Sn3GaZr5 (No. 193) by r²SCAN => atomic volume 21.4 Å3/atom; vs lab value: volume 21.21 Å³/atom (diffraction)